Simulation summary

When the niobium molybdenum nitride Nb2Mo3N5 [P-6m2] (with the lattice vectors of W2Mo3N5) is calculated with PBEsol, the electrical resistivity at 300 K is 46.4 micro-ohm cm. When fluorite-type NiSi2 (ε_biax = +0.75% in the (110) plane) is calculated with TPSS, the electronic DOS in a window of about ±0.2 eV centered on the Fermi energy is 0.307 states/eV per atom, the mean carrier speed at the Fermi energy is 6.459 10⁵ m/s, the strain-induced change in total energy is 0.982 meV atom⁻¹ and the direction-averaged in-plane stress σ_ip (positive for tension) is 1.703 GPa. We ran r2SCAN on the (01-12) face of Y-Co-Ni compound Y2Co3Ni [R-3m] (terminated by a half-occupied layer of Y over 2 Co) and found that its workfunction is 3.19 eV. We ran r2SCAN on La2MgGeO6 [R-3] (at 600 K) and found that its 50% thermal conductivity accumulation frequency is 98 1/cm and its 90% thermal conductivity accumulation frequency is 524 1/cm. We ran PBEsol on ordered In0.2Ga0.2Al0.6P [R3m] and found that its mean atomic volume is 21.3 Å³ per atom. We ran M08-SO on C8H24N6NiO4 [P-1] and found that its computed band gap E_g is 7.45 eV. We ran r2SCAN+rVV10 on the barium magnesium manganese telluride BaMgMnTe3 [Cmcm] and found that its electron effective mass along the a axis is 0.39 m_0, its electron effective mass along b is 0.73 m_0 and its electron effective mass along c is 0.77 m_0. We ran r2SCAN on the barium copper arsenide Ba2Cu3As4 [Ibam] and found that its principal EFG component V_zz at the Ba site is -2.59 ×10²¹ V/m², its Ba-site field-gradient asymmetry parameter is 0.71, its magnitude of C_Q(Ba) is 14.8 MHz and its max. NQR freq. (Ba) is 8.00 MHz. When K3In2Br5 [I4/mmm] (-2.4% biaxial strain in the (100) plane) is calculated with PBEsol, the reciprocal of the direction-averaged inverse hole effective mass is 0.383 m_0, the strain-induced change in total energy is 4.010 meV atom⁻¹ and the direction-averaged in-plane stress σ_ip (positive for tension) is -0.767 GPa. When a neutral Vac(Mn) center in manganese ruthenium arsenide MnRuAs2 [Pmn2_1] is calculated with r2SCAN, the change in total cell magnetization due to one vacancy is -5.32 μ_B. We ran r2SCAN on In5C3N [P6_3mc] and found that its mass per unit volume is 6.887 g cm⁻³, its avg. NN distance r_NN is 2.196 Å, its lattice parameter a is 3.706 Å, its c lattice constant is 25.31 Å and its average first-shell bond length around the In site is 2.229 Å. We ran r2SCAN on the (111) face of B2 YIn [Pm-3m] (terminated by a half-occupied layer of In over Y) and found that its scalar surface stress ½ Tr f (positive if tensile) is 1.2 N/m. When C12H12F3NO3S [P1] is calculated with r2SCAN+rVV10, the mean C Bader volume is 8.9 Å³, the mean H Bader volume is 6.2 Å³, the mean O Bader volume is 17.7 Å³, the mean N Bader volume is 11.1 Å³, the mean S Bader volume is 5.7 Å³ and the mean F Bader volume is 15.2 Å³. When a-HfO2-Al2O3-ZrO2 (22 mol% Al2O3 and 6.1 mol% ZrO2, balance HfO2) is calculated with r2SCAN+rVV10 (remark: a learned potential made the glass), the Cahill-Pohl minimum thermal conductivity at 300 K is 1.0 W/(m K), the κ_min (Cahill-Pohl, high-T limit) is 1.2 W/(m K), the longitudinal sound velocity is 5.45 km/s and the transverse speed of sound is 2.86 km/s. When ZnAl2O4 spinel [Fd-3m] is calculated with r2SCAN, the shear modulus G is 110 GPa and the E is 282 GPa. Experimentally, ZnAl2O4 (Fd-3m) has a shear modulus of 95.1 GPa (gahnite, Voigt-Reuss-Hill average, Brillouin scattering) and a Young's modulus of 282 GPa (polycrystal). When the Sr-Pd-Au-Bi compound Sr2PdAu3Bi4 [P-4m2] is calculated with r2SCAN+rVV10, the magnitude of C_Q(Pd) is 13.5 MHz and the max. NQR freq. (Pd) is 4.06 MHz. We ran r2SCAN+U on RbYMnWO6 [P21] and found that its occupation n_4p per Rb atom is 6.0, its normalized first moment of the occupied Rb 4p projected density of states about the VBM is -10.48 eV, its occupation n_4d per Y atom is 1.1, its normalized first moment of the occupied Y 4d projected density of states about the VBM is -3.98 eV, its occupation n_3d per Mn atom is 5.2 and its normalized first moment of the occupied Mn 3d projected density of states about the VBM is -2.74 eV. We ran r2SCAN on the zirconium nickel sulfide Zr4Ni2S [C2/m] (remark: metallic, and in good metals electrons carry most of the heat) and found that its B/G ratio is 2.58, its longitudinal speed of sound is 5.49 km/s, its transverse sound velocity is 2.77 km/s, its average speed of sound is 3.11 km/s, its Debye temp. is 351 K and its lower limit of lattice thermal conductivity is 0.88 W/(m K). When the Ta-Nb-W compound TaNb2W [P2/m] is calculated with r2SCAN, the spectral extent of optical hyperbolicity is 0.00 eV and the average imaginary part of the interband relative permittivity (800–2500 nm) is 23. When C7H7Cl2NO2S [P-1] is calculated with r2SCAN+rVV10, the formation energy relative to the convex hull is 290 meV atom⁻¹, the energy of cohesion is 4.59 eV atom⁻¹ and the mass per unit volume is 1.77 g cm⁻³. When the Ti-Rh-In compound Ti2Rh2In [P4/mbm] is calculated with r2SCAN, the average imaginary part of the interband relative permittivity (800–2500 nm) is 38. When a neutral S vacancy (site 4 of 4) in a sheet of ScPS4 (36-atom cell) is calculated with LDA (remark: doubtful), the IP is 6.32 eV. We ran r2SCAN on hexagonal ErPdAl and found that its electrical resistivity at 300 K is 30.0 micro-ohm cm. We ran r2SCAN on a dilute B solute on Si's site in Ti4Ge3Si [P21/m] (remark: with a chemical potential of -0.27 eV for the replaced atom) and found that its ΔH_sol (elemental solute reference) is 0.41 eV.